compound & symmetry & case & method & remark & result & experimental value \\
\hline
Ba₂Pd₄GaSn intermetallic & Pmm2 & - & DFT (PBEsol) & - & ρ 7.69 g/cm3; DOS(E_F) 0.38 per eV per atom & - \\
Co₂Fe₂B₃P & P2₁/m & - & r2SCAN meta-GGA & - & ρ 7.01 g/cm3; energy relative to the most stable decomposition products 107 meV per atom; cohesive energy (E_coh) 5.32 eV/atom; DOS(E_F) 0.36 per eV per atom & - \\
Ba3FeN3 & P63/m & - & r²SCAN+rVV10 & - & ρ 5.50 g/cm3; energy relative to the most stable decomposition products -59 meV per atom; cohesive energy (E_coh) 4.51 eV/atom & - \\
ZnCaSi₂O₆ clinopyroxene & - & - & r2SCAN meta-GGA & - & total magnetic moment per atom 0.00 Bohr magnetons per atom & - \\
hafnium iron cobalt antimonide Hf₂FeCoSb₂ & P4̄m2 & - & DFT (PBE) & - & largest local moment 1.03 Bohr magnetons; magnetisation μ_0M 0.10 T; absolute value of the spin polarization at E_F 93 %; E(lowest non-FM order) − E(FM) 13 meV per magnetic atom & - \\
Gd2TiPt5Se & I4/mmm & - & r2SCAN meta-GGA & - & ρ 13.85 g/cm3; energy relative to the most stable decomposition products 10 meV per atom; cohesive energy (E_coh) 6.10 eV/atom; DOS(E_F) 0.41 per eV per atom & - \\
potassium copper cobalt oxide KCuCoO₃ & C2/c & - & a study of an altermagnet's splitting in HSE06 (with r²SCAN's k-mesh correction) & from a coarse k-mesh & mean AM spin splitting at the HSE06 level 0.253 eV & - \\
potassium sodium magnesium fluoride KNaMg₂F₆ & Fm3̄m & - & DFT (PBE) & - & ρ 2.90 g/cm3; energy relative to the most stable decomposition products 24 meV per atom; cohesive energy (E_coh) 4.41 eV/atom & - \\
tritin tetranitride & P31c & - & DFT (PBE) & - & volume per atom 17.4 Å3/atom & - \\
AgSn intermetallic & P3̄m1 & - & DFT (PBEsol) & - & lowest optical phonon frequency at Γ (imaginary shown as negative) 21.30 cm⁻¹ & - \\
ThCo₃Ni₂ intermetallic & P6/mmm & double counting: fixed, kelvin: 600 & PBEsol+DMFT at 600 K with a fixed double counting, paramagnetic & - & DMFT gap in the paramagnetic phase 0.0 eV; effective mass enhancement from dynamical mean-field theory 1.9; Sommerfeld coefficient γ per formula unit from DMFT 56.4 mJ/(mol K²); largest long-lived local moment along one axis in paramagnetic DMFT 0.6 Bohr magnetons; maximum instantaneous local moment along a single axis (DMFT) 1.56 Bohr magnetons & - \\
barium gold germanide BaAuGe & P6₃/mmc & - & r2SCAN meta-GGA & - & formation energy from the elements -0.72 eV/atom & - \\
sodium telluride Na₆Te₅ & Imm2 & - & r2SCAN meta-GGA & - & volume per atom 31.4 Å3/atom & - \\
lanthanum lutetium oxide & P6̄m2 & - & DFT (PBEsol) & - & C13 53.06 GPa; C33 334.3 GPa; C44 31.92 GPa; Voigt-Reuss-Hill Poisson ratio ν_VRH 0.340; polycrystalline longitudinal elastic wave velocity v_l 5.152 km s⁻¹; polycrystalline shear wave velocity 2.534 km s⁻¹ & - \\
lithium monouranate & C2/m & - & r2SCAN meta-GGA & - & volume per atom 12.6 Å3/atom & Li2UO4 (Pnma): volume 11.73 Å³/atom (diffraction) \\
Fe₃Ag intermetallic & Pm3̄m & - & MACE-MPA-0 (machine-learned potential) & - & VRH shear modulus G 50.07 GPa; polycrystalline Young's modulus (Hill) 135.5 GPa; highest phonon frequency at q = 0 for the cell used in the calculation 229.0 cm⁻¹; enthalpy of mixing ΔH_mix with respect to pure Fm3̄m silver and Fm3̄m iron 256.2 meV per atom; Voigt-Reuss-Hill Poisson ratio ν_VRH 0.353; polycrystalline longitudinal elastic wave velocity v_l 5.097 km s⁻¹ & - \\
HfSn intermetallic & P2₁3 & (001) slab, 8.4 Å film & DFT (PBEsol) & - & electronic density of states near the Fermi level (within about 0.2 eV) 0.754 states/eV per atom & - \\
Ni2GaSb & Pmn21 & (100) surface, 5.5 Å film & DFT (PBE) & - & electron work function 4.52 eV & - \\
AlIn₂NAs₂ & I4̄m2 & - & r2SCAN meta-GGA & - & formation energy from the elements -0.24 eV/atom & - \\
ordered Sn₀.₅Ge₀.₅S₂ & P2/m & ultrathin sheet, 2 layers & LDA (VWN) & doubtful: it includes the strain energy of another functional's geometry & cleavage energy E_cl 0.18 J/m^2 & - \\
C15 Rh₂Ca & - & - & PBEsol with the coupling to phonons & - & electronic specific heat coefficient γ 25.05 mJ/(mol K²) & - \\
barium palladium oxide Ba₂PdO₃ & Immm & - & r2SCAN meta-GGA & - & ρ 6.78 g/cm3; energy relative to the most stable decomposition products -72 meV per atom; cohesive energy (E_coh) 4.98 eV/atom & - \\
NiIrCo & P3m1 & +3% shear strain between [0001] and [11-20] & DFT (PBEsol) & doubtful & calculated band gap 0.00 eV & - \\
GaAlSb2 & P-4m2 & +2.4% biaxial strain in the (001) plane, other dimensions held & r2SCAN meta-GGA & doubtful & electron effective mass m* 0.05 m_0 & - \\
lanthanum iron osmium nitride La₂FeOsN₅ & P4/mmm & - & r2SCAN meta-GGA & - & ρ 8.59 g/cm3; cohesive energy (E_coh) 5.66 eV/atom; DOS(E_F) 0.33 per eV per atom & - \\
BaCo6Ni6B6 & R-3m & - & a learned potential, at 300 K with vibrations, on a structure that the potential relaxed and DFT didn't & - & V(300 K) from an ML potential including phonons 10.38 Å3/atom & - \\
mercury manganese sulfide HgMnS₂ & I4̄2d & - & r²SCAN+rVV10 fit to orders & - & magnon bandwidth from energy mapping 44 meV; Curie-Weiss temperature from energy mapping -526 K; spin-wave velocity (total-energy mapping) 18.4 km s⁻¹ & - \\
NiPd intermetallic & Fd3̄m & - & r2SCAN meta-GGA & - & volume per atom 13.0 Å3/atom & - \\
actinium(III) chloride & P6₃/m & - & G0W0 from r²SCAN, before the exciton & - & calculated fundamental gap from G0W0 without electron–hole interaction 7.73 eV & - \\
LiLaSb2 & P4/nmm & - & r2SCAN meta-GGA & - & total magnetic moment per atom 0.00 Bohr magnetons per atom & - \\
manganese oxide Mn₅O₈ & R3̄m & - & r²SCAN+U & - & ρ 4.70 g/cm3; energy relative to the most stable decomposition products 113 meV per atom & Mn5O8 (monoclinic, C2/m): density 4.85 g/cm³ (293 K) \\
Th₂C₂Br & C2/m & no spin & r²SCAN+rVV10 & - & calculated band gap 0.00 eV & - \\